First-principles data

Crystal & Symmetry & Case & measured & Method & Remark & Result \\
\hline
3R-ZrCl2 & R3m, No. 160 & - & - & r2SCAN+rVV10, averaged at 300 K & - & mean hole mass 0.70 mₑ \\
chalcopyrite Ga0.5Al0.5N & - & - & - & DFT (PBEsol) & - & lowest optical phonon at the zone centre (negative if imaginary) 213.3 cm⁻¹ \\
ThPSe & P4/nmm & - & - & r2SCAN+rVV10 & - & density 8.17 g/cm³; energy above competing phases 16 meV/atom; cohesive energy 5.85 eV/atom; states at Fermi level 0.20 per eV per atom \\
trigonal LiCrSn2Se6 & P-31m, No. 162 & - & - & r2SCANh & - & band gap by r2SCANh 1.54 eV; excess of the least direct gap over the band gap by r2SCANh 0.11 eV \\
BP & P63/mmc & sheet, 1 layer & - & rev-vdW-DF2 & - & cleavage energy 0.35 J/m² \\
hexagonal ZrCo3Ni2 & P6/mmm, No. 191 & - & - & DFT (PBE) & - & density 8.27 g/cm³; energy above competing phases 70 meV/atom; cohesive energy 5.33 eV/atom; states at Fermi level 1.11 per eV per atom \\
monoclinic Ca2HgO2Cl2 & C2/m, No. 12 & - & - & r2SCAN+rVV10 & - & volume 20.3 Å³ per atom \\
anatase (TiO2) & - & ε_biax = +1% in the (001) plane & TiO2 (I41/amd): thermal conductivity 13.9 W/(m K) (film, 345 nm, in the basal plane, 295 K, beam-offset time-domain thermoreflectance), thermal conductivity 4.3 W/(m K) (film, 345 nm, along c, 295 K, time-domain thermoreflectance); TiO2 (anatase, I41/amd): thermal conductivity 5.7 W/(m K) (300 nm polycrystalline sputtered film, through-thickness, electrical conductivity below 3 S/m, pulsed light heating thermoreflectance) & PET-OMat-S (machine-learned potential) & - & mean lattice thermal conductivity at 300 K 5.619 W/(m K); lattice thermal conductivity across the c axis at 300 K 6.746 W/(m K); lattice thermal conductivity along the c axis at 300 K 3.366 W/(m K); mean lattice thermal conductivity at 300 K with a single isotope of each element 5.628 W/(m K) \\
tetragonal NdCuGa3 & I4mm, No. 107 & - & - & DFT (PBEsol) & - & energy of formation -0.56 eV per atom \\
monoclinic RbO3 & P21/c, No. 14 & - & - & DFT (r2SCAN) & - & largest atomic moment 0.29 μB; magnetisation 0.00 T; lead of parallel spins over the best other order -1 meV per magnetic atom \\
trigonal ordered In0.25Ga0.75P(11-20) slab & P3m1, No. 156 & 9.9 Å thick film & - & DFT (PBEsol) & - & surface ionization energy 5.35 eV \\
trigonal Li3TmZn5 & P-3m1, No. 164 & - & - & r2SCAN, quasi-harmonic to first order & - & mean linear thermal expansion at 300 K by r2SCAN 22.4 10⁻⁶/K; mean Grüneisen parameter at 300 K by r2SCAN 1.55; thermal pressure coefficient at 300 K by r2SCAN 3.74 MPa/K \\
rhombohedral Y2Au5In & R-3m, No. 166 & - & - & DFT (r2SCAN) & - & shear modulus 14 GPa; Young's modulus 39 GPa \\
cubic NbC & Pm-3m, No. 221 & - & - & MS2 & - & density of states within about 0.2 eV of the Fermi level 0.976 states/eV per atom \\
trigonal PbGeO3 & P-31c, No. 163 & - & - & r2SCAN+rVV10 & - & net moment 0.00 μB per atom \\
10^19 cm⁻³ Nb-doped WSe2 from growth at 1000 °C and anion share 0.7 & - & - & - & VASP (PBEsol with hybrid band edges) & in holes, at the solubility limit & log10 of the doping limit per cm³ 20.78 \\
cubic perovskite CsCaF3 & Pm-3m, No. 221 & - & - & GW (G0W0 from PBE) & - & calculated smallest direct gap 10.52 eV \\
orthorhombic Hg3Ga2Te5I2 & Amm2, No. 38 & - & - & r2SCAN+rVV10 & - & net moment 0.00 μB per atom \\
orthorhombic Mg5Al3 & Amm2, No. 38 & - & - & DFT (PBE) & - & density of states within about 0.4 eV of the Fermi level 0.421 states/eV per atom \\
alpha′-Ag3In & - & at a pressure of 7.5 GPa & - & DFT (PBEsol) & doubtful & density of states within about 0.2 eV of the Fermi level 0.275 states/eV per atom \\
rhombohedral Tl2(BH4)Cl & R3m, No. 160 & - & - & vdW-DF-cx & - & volume 17.4 Å³ per atom \\
tetragonal Sr2IrH5 & P4/nmm, No. 129 & - & - & DFT (PBE) & - & net moment 0.00 μB per atom \\
Bi2CuFeO6 & R3 & - & - & DFT (r2SCAN) & - & energy of formation -1.22 eV per atom \\
tetragonal KCN & I4mm, No. 107 & - & - & r2SCAN+rVV10 & - & net moment 0.00 μB per atom \\